Simulation summary

r²SCAN+rVV10, harmonic gives Cd₂Sn₂SbAs₃ [No. 5] a top of the phonon spectrum by r2SCAN of 227 cm⁻¹, a vibrational entropy at 298 K by r2SCAN of 327.2 J/(mol K), a most imaginary phonon (negative, or 0 if there is none) by r2SCAN of 0 cm⁻¹, a mean frequency of Sn's vibrations by r2SCAN of 131 cm⁻¹ and a mean force constant of Sn by r2SCAN of 154 N/m.
DFT (r2SCAN) gives Ti2Rh5Al [Pbam] an energy above hull of 0.0 meV/atom, a cohesive energy of 5.93 eV/atom, a states at Fermi level of 0.54 per eV per atom, an unenhanced Sommerfeld coefficient of 10.16 mJ/(mol K²) and a density of 9.49 g/cm³.
DFT (r2SCAN) gives Tm₅Os₄Ge₁₀ [No. 127] (remark: 4f levels left out) an energy above hull of 7 meV/atom, a states at Fermi level of 0.48 per eV per atom, an unenhanced Sommerfeld coefficient of 21.5 mJ/(mol K²), a density of 10.85 g/cm³ and a formation energy with spin-orbit coupling of -0.591 eV/atom.
r²SCAN+rVV10 gives Tl5Te3 [I4/mcm] an energy above hull of 0.0 meV/atom, a cohesive energy of 2.75 eV/atom, a states at Fermi level of 0.31 per eV per atom, an unenhanced Sommerfeld coefficient of 5.76 mJ/(mol K²), a density of 9.20 g/cm³ and a formation energy with spin-orbit coupling of -0.282 eV/atom. Measurements on it find a density of 9.29 g/cm³ (Cr5B3 type, X-ray density, X-ray diffraction) and a formation enthalpy of -215 kJ/mol (experimental value quoted from earlier work).
DFT (r2SCAN) gives Ni3Ge [Fm-3m] an energy above hull of 77 meV/atom, a cohesive energy of 4.63 eV/atom, a states at Fermi level of 0.66 per eV per atom, an unenhanced Sommerfeld coefficient of 6.24 mJ/(mol K²) and a density of 9.32 g/cm³.
r²SCAN+rVV10 gives non-crystalline Al–Si–O–N (18.6 at.% Al, 18.6 at.% Si, 57.7 at.% O and 5 at.% N) (remark: a learned potential made the glass) a vibrational entropy at 300 K of 1.61 k_B per atom and a zero-point energy of 98.7 meV/atom.
DFT (r2SCAN) predicts that GaZr₄N₃ [No. 194] has an energy above hull of 33 meV/atom, a cohesive energy of 6.61 eV/atom, a states at Fermi level of 0.24 per eV per atom, an unenhanced Sommerfeld coefficient of 4.56 mJ/(mol K²) and a density of 7.03 g/cm³.
r²SCAN+U, quasi-harmonic to first order, at constant pressure, with the electrons' part, if any predicts that MnSc2O4 [Fd-3m] has a heat capacity at constant pressure at 300 K by r2SCAN+U of 137.2 J/(mol K).
PBEsol+DMFT gives BaCaCu₄O₆ [No. 25] an electronic heat capacity coefficient γ of 13.93 mJ/(mol K²).
DFT (r2SCAN) gives Rh8Zn [I4/mmm] an energy above hull of 58 meV/atom, a cohesive energy of 5.04 eV/atom, a states at Fermi level of 1.25 per eV per atom, an unenhanced Sommerfeld coefficient of 26.46 mJ/(mol K²) and a density of 11.9 g/cm³.
DFT (r2SCAN) gives PtSi3As2 [P1] a vibrational entropy (50 K) of 10.2 J/(mol K), a vibrational entropy (100 K) of 39.6 J/(mol K), a vibrational entropy (200 K) of 100.8 J/(mol K), a vibrational entropy (298 K) of 149.4 J/(mol K), a vibrational entropy (600 K) of 246.0 J/(mol K) and a vibrational entropy (1000 K) of 320.4 J/(mol K).
PBEsol+DMFT predicts that ZrTi [No. 164] ((4,4) superlattice) has an electronic heat capacity coefficient γ of 5.052 mJ/(mol K²).
r²SCAN, harmonic, at constant volume predicts that K₃Fe₂Co₁₀As₃₆ [No. 147] has a harmonic heat capacity at 298 K by r2SCAN of 1163 J/(mol K).
r²SCAN+rVV10 predicts that KTl₂Cu₂Br₇ [No. 139] has an energy above hull of 20 meV/atom, a cohesive energy of 2.86 eV/atom, a states at Fermi level of 0.21 per eV per atom, an unenhanced Sommerfeld coefficient of 6.1 mJ/(mol K²), a density of 5.64 g/cm³ and a formation energy with spin-orbit coupling of -0.809 eV/atom.
PBEsol+DMFT gives Sc₆Ru₃Pt₂ [No. 71] an electronic heat capacity coefficient γ of 15.49 mJ/(mol K²).
DFT (r2SCAN) predicts that SrGa [No. 2] has an energy above hull of 35 meV/atom, a cohesive energy of 2.78 eV/atom, a states at Fermi level of 0.55 per eV per atom, an unenhanced Sommerfeld coefficient of 2.60 mJ/(mol K²) and a density of 4.44 g/cm³.